Calculated properties

PBEsol run on V9Ti2Re (Cmmm), +1% (010) biaxial strain finished: average volume per atom = 13.7 Å^3/atom
r2SCAN run on AlPS4 (I-4) finished: average volume per atom = 22.7 Å^3/atom; vs measured: AlPS4 (P222): volume = 23.99 Å³/atom (diffraction)
r2SCAN run on LaGaV2O8 (P-3m1) finished: average volume per atom = 14.1 Å^3/atom
r2SCAN+U run on Rb2NpI2Br4 (I4/mmm) finished: average volume per atom = 40.5 Å^3/atom
r2SCAN run on In4Al3NAs6 (R3m), +3% biaxial strain in the (0001) plane finished: average volume per atom = 25.1 Å^3/atom
r2SCAN run on Ti2Fe3Si (P63/mmc) finished: average volume per atom = 12.9 Å^3/atom
PBEsol run on TaGe2 (P6222), at 20 GPa finished: average volume per atom = 14.3 Å^3/atom; vs measured: TaGe2 (P6222) at ambient pressure: volume = 15.79 Å³/atom (diffraction)
PBEsol run on Ga6AlAs6Sb (R3m), -3% (11-20) biaxial strain finished: average volume per atom = 22.6 Å^3/atom
TM run on In3Al2N2P3 (R3m), uniaxial strain ∥ [1-100]: +2.4% finished: average volume per atom = 19.3 Å^3/atom
r2SCAN+D4 run on Lu2O2Te (P-3m1) finished: average volume per atom = 17.7 Å^3/atom
TM run on Cd5SnS5Te (P3m1) finished: average volume per atom = 22.1 Å^3/atom
r2SCAN run on Hg3TeS2 (C2) finished: average volume per atom = 28.5 Å^3/atom
r2SCAN run on AgAlO2 (I-42d) finished: average volume per atom = 12.7 Å^3/atom; vs measured: AgAlO2 (P63/mmc): volume = 11.09 Å³/atom (diffraction)
r2SCAN run on LiInMo2O8 (P21/c) finished: average volume per atom = 14.9 Å^3/atom; vs measured: volume = 14.73 Å³/atom (diffraction)
MACE-MPA-0+D3(BJ) (machine-learned potential) run on ScAl2CNO (R-3m) finished: average volume per atom = 11.0 Å^3/atom
PBEsol run on ScSn2NbO6 (Amm2) finished: average volume per atom = 13.7 Å^3/atom
HSE06 run on Ga2Te5 (I4/m) finished: average volume per atom = 32.4 Å^3/atom
rev-vdW-DF2 run on SnZnO2 (P21/m), at 15 GPa finished: average volume per atom = 12.7 Å^3/atom
r2SCAN run on V8N (Fm-3m) finished: average volume per atom = 12.7 Å^3/atom
PBEsol run on YAG (Y3Al5O12) (Ia-3d) finished: average volume per atom = 10.8 Å^3/atom; vs measured: volume = 10.80 Å³/atom (293 K, diffraction)
PBEsol run on Hf3ZrO8 (Amm2), +1% (001) biaxial strain finished: average volume per atom = 11.2 Å^3/atom
PET-MAD-S 1.6 (machine-learned potential) run on Sr2Mg2Ag3AuZn2 (C2) finished: average volume per atom = 22.7 Å^3/atom
r2SCAN+rVV10 run on CsSnSbS3 (P21/m) finished: average volume per atom = 28.9 Å^3/atom
PBEsol run on YGe2 (P6/mmm) finished: average volume per atom = 20.9 Å^3/atom